DFT results

r²SCAN shifted to the HSE06 gap gives Li2Ba3Si2 (Pbcm) a calculated onset above band gap of 0.46 eV, an onset of direct absorption at 10 per μm of 1.26 eV, a direct absorption at 589 nm of 59 per μm and an efficiency of an ideal solar cell 0.5 μm thick by direct absorption of 12.7 %. r²SCAN+U gives Bi2CdCoO6 (P1, No. 1) a sizes of spin moments (with spin-orbit coupling, Co) of 2.61 μB. r²SCAN gives Ca4Ga7AlO16 (Pm) a volume of 10 Å³ per atom. r²SCAN gives Y2Ir4CuGe3 (P-4m2, No. 115) a volume of 17 Å³ per atom. r²SCAN predicts that NiPdIn4 (P4/mmm, No. 123) has a density of 8.361 g/cm³, a mean distance to the nearest neighbour of 2.697 Å, a lattice constant a of 4.435 Å, a lattice constant c of 6.305 Å and a mean distance from the Pd site to its 8 nearest neighbours of 2.757 Å. r²SCAN+SOC predicts that n-type conduction in GeP2Se6 (R3, No. 146) (remark: The undoped crystal's own electrons and holes change the coefficient by 10 μV/K or more up to 10¹⁸ per cm³ at 600 K and up to 10¹⁹ at 900 K, and the second set's often at heavier doping and lower temperature too. Those values hang on the gap, and on giving electrons and holes the same relaxation time. r2SCAN usually makes a gap too narrow. HSE06 gives these bands a gap of 1.01 eV) has a Seebeck coefficient at 600 K (doping 1e+18 per cm³) of -399 μV/K, a Seebeck coefficient at 600 K (doping 1e+19 per cm³) of -241 μV/K, a Seebeck coefficient at 600 K (doping 1e+20 per cm³) of -140 μV/K and a Seebeck coefficient at 600 K (doping 1e+21 per cm³) of -91 μV/K. r²SCAN gives LiYPt2Ga2 (P-3m1, No. 164) a colour CIELAB (L*) of 82, a colour CIELAB (a*) of -6, a colour CIELAB (b*) of 14 and a colour CIELAB (C*) of 16. r²SCAN+U predicts that II-Ni4Nb2O9 has a calculated least direct gap of 2.89 eV. PBEsol predicts that gahnite (ZnAl2O4) (+0.5% [110] uniaxial strain) has an energy relative to the unstrained cell of 0.166 meV/atom and a uniaxial stress, positive in tension of 1.367 GPa. r²SCAN gives Y3Pt2Al3 (Pnma) a plasma frequency of 2.31 eV, a rms Fermi velocity of 2.49 ×10⁵ m/s, a resistivity times mean free path of 24.9 ×10⁻¹⁶ Ω m², a lowest plasma frequency of 1.50 eV, a highest plasma frequency of 2.78 eV and a resistivity times mean free path along best axis of 17.1 ×10⁻¹⁶ Ω m². r²SCAN+rVV10 gives Ra5SiI5 (C2/m, No. 12) a mean Bader charge (Ra) of 1.33 e, a mean Bader charge (Si) of -2.30 e and a mean Bader charge (I) of -0.87 e. r²SCAN gives tetragonal CdP2 an elastic constant (C11) of 90.3 GPa, an elastic constant (C12) of 45.6 GPa, an elastic constant (C13) of 45.9 GPa, an elastic constant (C33) of 106 GPa, an elastic constant (C44) of 31.0 GPa and an elastic constant (C66) of 41.4 GPa. r²SCAN gives ordered Hf0.5Zr0.5Zn (Fm-3m, No. 225) a colour CIELAB (L*) of 80, a colour CIELAB (a*) of -2, a colour CIELAB (b*) of 2 and a colour CIELAB (C*) of 2. r²SCAN gives InAl2N2As (P3m1, No. 156) a density of states within about 0.2 eV of the Fermi level of 0.095 states/eV per atom. r²SCAN+U predicts that LiCoPO4 (C2/c, No. 15) has an isochoric specific heat at 298 K of 0.732 J/(g K). HSE06 predicts that the (010) surface of Ag3Zn3Al2 (C2/m) (11.4 Å film) (remark: doubtful: it includes the strain energy of another functional's geometry) has a surface energy of 0.7 J/m². r²SCAN predicts that Ca2IrCu3 (R-3m, No. 166) has a unscreened plasma energy of free electrons of 3.81 eV, a least unscreened plasma energy over polarisations of 3.65 eV, a lowest plasmon of 6.62 eV, a plasmonic quality −ε1/ε2 at 633 nm of 0.16, a sunlight absorbed by an opaque piece of 40 % and a daylight through a 10 nm film of 22 %. r²SCAN+D3(BJ) predicts that In3GaBi4S4 (P1) has a mean distance from Ga to its 4 nearest neighbours of 2.464 Å. r²SCAN gives SrGePN3 (P3121) a volume of 17 Å³ per atom. r²SCAN shifted to the HSE06 gap predicts that KAg2ZrF8 (P-1, No. 2) has a calculated onset above band gap of 0.01 eV, an onset of direct absorption at 10 per μm of 1.24 eV, a direct absorption at 589 nm of 3.3 per μm and an efficiency of an ideal solar cell 0.5 μm thick by direct absorption of 21.4 %. PET-MAD-S 1.6 (machine-learned potential) predicts that BaAl3Si (I4mm) has a shear modulus (Hill average) of 37.89 GPa, a Young's modulus (Hill average) of 93.95 GPa, an elastic constant C11 of 94.73 GPa, an elastic constant C12 of 38.96 GPa, an elastic constant C13 of 43.63 GPa and an elastic constant C33 of 99.87 GPa. r²SCAN+rVV10 predicts that RbCePdTe3 (P21/m, No. 11) has a states at Fermi level with spin-orbit coupling of 0.29 per eV per atom. r²SCAN predicts that PdTi6S12 (C2/m, No. 12) has a plasma frequency of 1.46 eV, a rms Fermi velocity of 2.65 ×10⁵ m/s, a resistivity times mean free path of 65.8 ×10⁻¹⁶ Ω m², a lowest plasma frequency of 1.14 eV, a highest plasma frequency of 1.67 eV and a resistivity times mean free path along best axis of 51.8 ×10⁻¹⁶ Ω m². r²SCAN predicts that YMgGe (I4/mmm, No. 139) has a resistivity times mean free path along worst axis of 49.5 ×10⁻¹⁶ Ω m². HSE06+SOC predicts that BaCdGe (P63/mmc, No. 194) has a undoped conductivity over relaxation time (a, 300 K) of 14 ×10¹⁸ per Ω m s, a undoped conductivity over relaxation time (a, 600 K) of 18 ×10¹⁸ per Ω m s, a undoped conductivity over relaxation time (a, 900 K) of 24 ×10¹⁸ per Ω m s, a undoped conductivity over relaxation time (c, 300 K) of 3.7 ×10¹⁸ per Ω m s, a undoped conductivity over relaxation time (c, 600 K) of 4.7 ×10¹⁸ per Ω m s and a undoped conductivity over relaxation time (c, 900 K) of 6.1 ×10¹⁸ per Ω m s. r²SCAN+rVV10 predicts that C9H4Cl3IO (P-1, No. 2) has a field gradient Vzz (O) of 17.7 ×10²¹ V/m², a field gradient's asymmetry (O) of 0.72, a quadrupole coupling size (O) of 10.9 MHz, a highest NQR line (O) of 3.03 MHz, a field gradient Vzz (I) of 132 ×10²¹ V/m² and a field gradient's asymmetry (I) of 0.04. HSE06 predicts that PbS (Cmcm) has a calculated band gap of 1.6 eV. Experimentally, PbS (Fm-3m) has a band gap of 0.41 eV (powder, diffuse reflectance). r²SCAN gives a Mo3P contact on InP(110) an interface energy of 1.00 J/m². r²SCAN gives Mg4CuAg3 (P4/mmm, No. 123) a width of hyperbolic range of 0.00 eV and a mean interband ε2 from 800 to 2500 nm of 13. CAM-B3LYP predicts that InN has a volume of 15 Å³ per atom. Experimentally, InN (P63mc) has a volume of 15.39 Å³/atom (diffraction). r²SCAN gives BaIn2Ge2 (P-3m1, No. 164) a product of λ and the phonons' mean square energy in r2SCAN, with any correction for spin-orbit coupling of 25 meV² and a logarithmic mean energy of the phonons that couple in r2SCAN, with any correction for spin-orbit coupling of 9.6 meV. r²SCAN predicts that Mg3ZrIr4 (Im-3m, No. 229) has a lattice constant a of 6.280 Å, a density of 12.51 g/cm³ and a mean distance to the nearest neighbour of 2.719 Å.